Simulation summary

With PET-OMAD-S (machine-learned potential), we obtain for chalcopyrite LiAlTe2 a c44 of 16.79 GPa, a Poisson's ratio (Voigt–Reuss–Hill average) of 0.330, a speed of sound (longitudinal, polycrystalline) of 3.269 km s⁻¹, a S-wave velocity of the polycrystalline material of 1.646 km s⁻¹ and a θD from the mean sound velocity of 178.0 K.
With r2SCAN+rVV10, we obtain for KY2S3 (space group P-3m1, trigonal) a minimum plasma frequency over polarization directions of 0.74 eV, a solar absorptivity of a planar surface of 64 %, a Q_LSP (−ε′/ε″) at 633 nm of 0.25 and an optical reflectance for 633 nm light of 28 %.
With r2SCAN meta-GGA, we obtain for RbPt2HgTl (space group I-4m2) a density ρ of 11.58 g/cm^3, a cohesive energy per atom of 3.07 eV/atom and a N(EF) of 0.36 per eV per atom.
With r2SCAN+rVV10, we obtain for Ba2N3 (space group P-1, triclinic) a density ρ of 4.82 g/cm^3, an energy relative to the most stable decomposition products of 25 meV atom⁻¹, a cohesive energy per atom of 4.47 eV/atom and a N(EF) of 0.46 per eV per atom.
In the lab, Li2ZnGeS4 (Pc) shows a volume of 19.84 Å³/atom (296 K, diffraction). Calculations on Li2ZnGeS4 (space group Pc) with r2SCAN+rVV10 yield an atomic volume of 19.8 Å³/atom.
With r2SCAN meta-GGA, we obtain for KNiSnO4 (space group C2/m) a ferromagnetic stabilization energy relative to the lowest competing magnetic order of -1 meV per magnetic atom.
Calculations on B2 CoAl with AM05 yield an average DOS within approximately ±0.2 eV of the Fermi level of 0.418 states/eV per atom, an average vF of 3.285 10⁵ m/s, an intraband plasma frequency ωp (isotropic average) of 4.061 eV and a ⟨ρλ⟩ (orientational average) of 16.80 10⁻¹⁶ Ω m².
With r2SCAN+U, we obtain for CsAgFeF6 (space group C2/c, monoclinic) a maximum altermagnetic spin splitting of 0.18 eV, an average AM spin splitting of 0.050 eV and an altermagnetic (AM) stabilisation energy ΔE = min(E_non-AM) − min(EAM) of 43.9 meV per magnetic atom.